Formula  Symmetry  Case  Functional  Remark  Calculated energy gap [eV]  observed
Al3 Nb1 O12 P2  P2/c  -  DD-r2SCANH with spin-orbit coupling  -  9.4  -
Al2 Sc1 Zr1  Amm2  -  r2SCAN  -  0.0  -
Al1 Ir1 Mn1 Ta1  F-43m  -  HSE06  -  0.9  -
Cu1 Pd5 Pt6  Immm  -  r2SCAN  -  0.0  -
Br5 Cs3 Cu2  Pnma  -  HSE06  -  3.9  -
(001)-oriented Ag1 In1 Sr3 surface  Cmcm  11.3 Å thick film  r2SCAN+D3(BJ)-ATM  -  0.0  -
ordered Ga0.8Al0.2P0.6As0.4  Imm2  -  GW (G₀W₀@r2SCAN)  -  1.9  -
Ge1 O6 Sr1 Te1  P312  -  DD-r2SCANH  -  6.9  -
Ho1 Na3 S6 Tm2  C2/m  -  HSE06  4f levels left out  3.3  -
ZrPt5Co2  I4/mmm  spins ferromagnetic  HSE12s  -  0.0  -
ordered AlSeBr0.5Cl0.5  Cm  -  r2SCAN+rVV10  -  3.7  -
tetrafluoromethane phase II  -  (001) biaxial strain, ε = +1%  GW (G₀W₀@r2SCAN)  -  14.6  -
WO3  P63/mcm  -  HSE06  -  2.4  WO3 (phase not stated): band gap = 2.6 eV (direct)
(101)-oriented Al5 Co4 Ta1 surface  P4/mmm  11.1 Å thick film  PBEsol  -  0.0  -
Al2 Gd1 O6 Y1  Pmn2_1  -  HSE06  -  7.0  -
Cd1 Hg2 Se2 Te1  I-4m2  -  HSEsol  without spin-orbit coupling  0.2  -
ordered In0.5Al0.5Se  I4/mcm  -  HSE06  -  0.1  -
CaF2 (calcium fluoride)  P6_3/mmc  external pressure of 4 GPa  AM05  -  6.2  CaF2 (Fm-3m) at ambient pressure: optical gap = 11.11 eV (single crystal, synchrotron normal-incidence reflectance)
C8H4F3N  P2_1/c  -  HSE06  -  4.8  -
(10-10)-oriented N1 Zr2 surface  P-3m1  14.1 Å thick film  HSE06  -  0.0  -
Pt1 S4 Se2 Sn2  P3m1  at the lattice parameters of Ti2PtS4Se2  r2SCAN+rVV10  -  0.5  -
CeMnAsO  P4/nmm  -  HSE06  -  1.7  -
Cu1 In1 Zn1 Zr1  F-43m  -  HSE06  -  0.0  -
Al3 Cl1 Ge3 Li4 O12  P-43n  -  HSE06  -  5.9  -